Simulation summary

| crystal | symmetry | lab value | method | remark | result |
|---|---|---|---|---|---|
| ZnNiP2S6 | P21/c | - | HSE06 | - | theoretical direct gap Eg^dir 2.82 eV |
| DyPm2K3S6 | C2/m | - | HSE06 | 4f levels left out | theoretical direct gap Eg^dir 3.52 eV |
| RbTaO3 | P63/mmc | - | HSE06 | - | theoretical direct gap Eg^dir 3.75 eV |
| ZnBa2P2 | Cmc21 | - | HSE06 | - | theoretical direct gap Eg^dir 1.12 eV; theoretical band gap including spin-orbit coupling 0.65 eV |
| cadmium chloride | R-3m | band gap 6.4 eV (single crystal, near-normal-incidence reflectance) | r2SCAN | - | theoretical direct gap Eg^dir 4.34 eV |
| Sb2O2Se | I4/mmm | - | HSE06 | - | theoretical direct gap Eg^dir 1.55 eV; theoretical band gap including spin-orbit coupling 0.53 eV; theoretical lowest direct bandgap including spin-orbit interaction 1.50 eV |
| cubic lead zirconate | Pm-3m | - | GW (G0W0@r2SCAN) | - | theoretical direct gap Eg^dir 3.64 eV; quasiparticle weight at the valence band maximum 0.74; Z_CBM 0.83; theoretical band gap including spin-orbit coupling 3.23 eV; theoretical lowest direct bandgap including spin-orbit interaction 3.24 eV |
| TcPbO4F | C2/m | - | HSE06 | - | theoretical direct gap Eg^dir 3.51 eV; theoretical band gap including spin-orbit coupling 3.28 eV; theoretical lowest direct bandgap including spin-orbit interaction 3.48 eV |
| C23H29O4P | P1 | - | HSE06 | - | theoretical direct gap Eg^dir 5.27 eV; theoretical band gap including spin-orbit coupling 5.25 eV |
| CrLi2O2F | P-3m1 | - | r2SCAN+U | - | theoretical direct gap Eg^dir 3.63 eV |
| Tl2MnAs2S5 | Cmce | - | HSE06 | - | theoretical direct gap Eg^dir 2.52 eV; theoretical band gap including spin-orbit coupling 2.32 eV |
| GaInZn3O6 | R3m | GaInZn3O6 (amorphous): optical gap 2.95 eV (298 K, nominal target composition, film Zn content differs, Tauc plot) | HSE06 | - | theoretical direct gap Eg^dir 2.80 eV; theoretical band gap including spin-orbit coupling 2.78 eV |
| rhombohedral AlBiO3 | R3c | - | HSE06 | - | theoretical direct gap Eg^dir 4.09 eV; theoretical band gap including spin-orbit coupling 3.63 eV |
| Cu3In2GaSe6 | C2 | - | HSE06 | - | theoretical direct gap Eg^dir 0.95 eV; theoretical band gap including spin-orbit coupling 0.87 eV |
| GaBiO4 | Cmmm | - | HSE06 | - | theoretical direct gap Eg^dir 0.85 eV; theoretical band gap including spin-orbit coupling 0.90 eV; theoretical lowest direct bandgap including spin-orbit interaction 0.90 eV |
| Ni2Mn3SbP6O24 | P1 | - | HSE06 | - | theoretical direct gap Eg^dir 2.70 eV; theoretical band gap including spin-orbit coupling 2.64 eV |
| TcLiNaBr6 | P-31c | - | HSE06 | - | theoretical direct gap Eg^dir 2.69 eV |
| SrNaRb2Cl5 | Cmc21 | - | HSE06 | - | theoretical direct gap Eg^dir 6.22 eV; theoretical band gap including spin-orbit coupling 6.21 eV |
| TaAgSe3 | Cmcm | - | HSE06 | - | theoretical direct gap Eg^dir 0.38 eV; theoretical band gap including spin-orbit coupling 0.05 eV; theoretical lowest direct bandgap including spin-orbit interaction 0.26 eV |
| K2SeS2 | Cmc21 | - | HSE06 | - | theoretical direct gap Eg^dir 2.01 eV; theoretical band gap including spin-orbit coupling 1.99 eV |
| CsAg5Te3 | P42/mnm | - | r2SCANh | - | theoretical direct gap Eg^dir 0.75 eV |
| PtGeS | Pca21 | - | HSE06 | - | theoretical direct gap Eg^dir 2.01 eV |
| NpTl2KF8 | I-4m2 | - | HSE06 | - | theoretical direct gap Eg^dir 2.05 eV |
| thallium bismuth telluride | R-3m | - | HSE06 | - | theoretical direct gap Eg^dir 0.67 eV |